Ca3Ni8In (R3m, No. 160) by PBEsol → heat of formation -0.20 eV per atom
ScMnNi2 (P4/mmm, No. 123) by r2SCAN → heat of formation -0.34 eV per atom
CoHf7Zr8O32 (I-42m, No. 121) by r2SCAN → heat of formation -3.54 eV per atom
C15 ZrMo2 (Fd-3m) by r2SCAN → heat of formation -0.13 eV per atom; vs experiment: formation enthalpy -17.4 kJ/mol (powder, high-temperature direct synthesis calorimetry)
SrAlSiP3 (P2_1, No. 4) by TPSS (remark: doubtful: it includes the strain energy of another functional's geometry) → heat of formation -0.65 eV per atom
Ca2MgPt4Ge3 (P-4m2, No. 115) by r2SCAN → heat of formation -0.88 eV per atom
ZrCuPdAu (Pmmm, No. 47) by vdW-DF-cx → heat of formation -0.27 eV per atom
Y6SnSe2S3 (C2/m, No. 12) by r2SCAN → heat of formation -1.94 eV per atom
Zr3Au2 (I4/mmm) by MS-B86bl → heat of formation -0.47 eV per atom
Zr4TiZn (P4/mmm) by PBEsol → heat of formation -0.06 eV per atom
VPd2Ni (P4/mmm) by r2SCAN → heat of formation -0.08 eV per atom
La2Co2AlSi (P4mm, No. 99) by r2SCAN → heat of formation -0.46 eV per atom
argyrodite Li6PO5Cl by PBEsol → heat of formation -2.25 eV per atom
Ba6Mn5O15 (R32, No. 155) by r²SCAN+U → heat of formation -2.59 eV per atom
NaLuP2Se6 (P-31c) by r²SCAN+rVV10 → heat of formation -0.86 eV per atom
NaLiPuBr6 (P-31c, No. 163) by r²SCAN+rVV10 → heat of formation -1.67 eV per atom
Ca3Ga4Si2 (C2/m, No. 12) by rMS-RPBEl (remark: doubtful: it includes the strain energy of another functional's geometry) → heat of formation -0.44 eV per atom
Ag3Ru4 (R-3m, No. 166) by PBEsol → heat of formation 0.26 eV per atom
PdZrMoSe6 (Cm), sheet, 1 layer by r²SCAN+D3(BJ) → heat of formation -0.65 eV per atom
Y2In3Ga3 (Pmmm) by r2SCAN → heat of formation -0.51 eV per atom
CrMnB3 (Cmcm, No. 63), non-spin-polarized by r2SCAN → heat of formation -0.27 eV per atom
CuIn2S4 (Fd-3m, No. 227) by r2SCAN → heat of formation -0.58 eV per atom
ScTi2Mn (C2/m, No. 12) by r2SCAN → heat of formation -0.01 eV per atom
Ti5AuGa2 (I4/mcm, No. 140) by r2SCAN → heat of formation -0.41 eV per atom